Computed values

| crystal | space group | case | theory | remark | result | lab value |
|---|---|---|---|---|---|---|
| tetragonal CHN | I4mm, no. 107 | under an applied pressure of 4 GPa | HSE06+BSE | - | E_b (lowest direct exciton) 2.805 eV; lowest bright exciton energy 6.005 eV; refractive index n at 589 nm with electron-hole interaction 1.769 | - |
| monoclinic H₃PO₄ | Cm, no. 8 | under an applied pressure of 2 GPa | HSE06+BSE | - | E_b (lowest direct exciton) 1.209 eV; refractive index n at 589 nm with electron-hole interaction 1.634 | H3PO4 (P21/c) at ambient pressure: refractive index 1.505 (at 589 nm, greatest principal value) |
| cubic Rb₂PdH₆ | Fm3̄m, no. 225 | - | G0W0+BSE | - | E_b (lowest direct exciton) 1.373 eV; refractive index n at 589 nm with electron-hole interaction 1.765 | - |
| orthorhombic CsRbCaClI₃ | Imm2, no. 44 | - | HSE06+BSE | - | E_b (lowest direct exciton) 0.721 eV; lowest bright exciton energy 4.271 eV; refractive index n at 589 nm with electron-hole interaction 1.961 | - |
| urea (CH₄N₂O) | - | - | HSE06+BSE | - | E_b (lowest direct exciton) 2.402 eV; lowest bright exciton energy 5.433 eV; refractive index n at 589 nm with electron-hole interaction 1.656 | refractive index 1.484 (at 589 nm, in the basal plane, mineralogical optical data) |
| trigonal RbPbIrH₆ | P3m1, no. 156 | in the unit cell of CsPbIrH₆ | HSE06+BSE | - | E_b (lowest direct exciton) 0.647 eV; lowest bright exciton energy 2.641 eV | - |
| SiCl3 | R-3 | -1.6% biaxial strain in the (0001) plane | HSE06+BSE | - | E_b (lowest direct exciton) 1.992 eV; lowest bright exciton energy 4.562 eV; refractive index n at 589 nm with electron-hole interaction 1.750 | - |
| MgOBr | C2/m | - | HSE06+BSE | - | E_b (lowest direct exciton) 2.523 eV | - |
| β-cristobalite SiO₂ | I4̄2d, no. 122 | shear strain of +3% between the [110] and [001] directions | G0W0+BSE | - | E_b (lowest direct exciton) 1.379 eV; refractive index n at 589 nm with electron-hole interaction 1.501 | unstrained SiO2 (amorphous): refractive index 1.46 (infrared); unstrained SiO2 (α-quartz, P3121): exciton binding energy 0.6 eV (single crystal, approximate, absorption edge minus first exciton peak) |
| Ba3SeO6 | R-3 | - | HSE06+BSE | - | E_b (lowest direct exciton) 1.105 eV; refractive index n at 589 nm with electron-hole interaction 2.023 | - |
| triclinic Si₃GeO₈ | P1, no. 1 | - | HSE06+BSE | - | E_b (lowest direct exciton) 1.632 eV; lowest bright exciton energy 5.734 eV; refractive index n at 589 nm with electron-hole interaction 1.563 | - |
| orthorhombic Mg₃MnO₄ | Cmmm, no. 65 | - | HSE06+BSE | not the ground state | E_b (lowest direct exciton) 0.488 eV; refractive index n at 589 nm with electron-hole interaction 1.804 | - |
| Sr2Ta2O7 | C2/m | on the lattice of Sr2Bi2O7 | G0W0+BSE | - | E_b (lowest direct exciton) 1.629 eV; lowest bright exciton energy 5.021 eV; refractive index n at 589 nm with electron-hole interaction 1.786 | - |
| antiferroelectric KCN | - | - | HSE06+BSE | - | E_b (lowest direct exciton) 3.401 eV; lowest bright exciton energy 3.794 eV; refractive index n at 589 nm with electron-hole interaction 1.568 | KCN (Fm-3m): refractive index 1.41 (single crystal, at 589 nm, 298 K) |
| tetragonal ScTaO₄ | I4̄m2, no. 119 | - | HSE06+BSE | - | E_b (lowest direct exciton) 0.549 eV; lowest bright exciton energy 4.024 eV; refractive index n at 589 nm with electron-hole interaction 2.176 | - |
| LuO2 | C2/m | - | HSE06+BSE | doubtful | E_b (lowest direct exciton) 1.605 eV; lowest bright exciton energy 4.328 eV; refractive index n at 589 nm with electron-hole interaction 2.059 | - |
| monoclinic TlSbF₆ | C2/m, no. 12 | biaxial ε_∥ = -0.5%, (001) plane | HSE06+BSE | - | E_b (lowest direct exciton) 2.424 eV; lowest bright exciton energy 3.568 eV; refractive index n at 589 nm with electron-hole interaction 1.724 | - |
| YAlO3 | Pnma | -1.2% uniaxial strain along [100] | HSE06+BSE | - | E_b (lowest direct exciton) 0.640 eV; refractive index n at 589 nm with electron-hole interaction 2.036 | unstrained YAlO3 (Pnma): refractive index 1.95 |
| ceria (CeO₂) | - | shear strain of +3% between the [001] and [110] directions | HSE06+BSE | doubtful | E_b (lowest direct exciton) 0.422 eV; lowest bright exciton energy 3.234 eV; refractive index n at 589 nm with electron-hole interaction 2.724 | unstrained CeO2 (fluorite, Fm-3m): refractive index 2.2 (infrared) |
| rhombohedral TlAsF₆ | R3̄, no. 148 | biaxial ε_∥ = -1.5%, (112̄0) plane | G0W0+BSE | - | E_b (lowest direct exciton) 2.315 eV; lowest bright exciton energy 7.024 eV; refractive index n at 589 nm with electron-hole interaction 1.596 | - |
| orthorhombic InVO₄ | Cmcm, no. 63 | biaxial ε_∥ = +1%, (001) plane | HSE06+BSE | - | E_b (lowest direct exciton) 1.170 eV; lowest bright exciton energy 3.861 eV; refractive index n at 589 nm with electron-hole interaction 2.073 | - |
| GeSc₂Se₄ | - | 2D slab | G0W0+BSE | - | E_b (lowest direct exciton) 0.407 eV | - |
| monoclinic Tl₂SnF₂Cl₄ | C2/m, no. 12 | - | HSE06+BSE | - | E_b (lowest direct exciton) 1.028 eV; lowest bright exciton energy 3.733 eV; refractive index n at 589 nm with electron-hole interaction 2.068 | - |
| monoclinic ZrMo₂O₈ | C2/m, no. 12 | uniaxial strain ∥ [001]: +0.8% | HSE06+BSE | - | E_b (lowest direct exciton) 0.887 eV; lowest bright exciton energy 3.635 eV; refractive index n at 589 nm with electron-hole interaction 2.249 | - |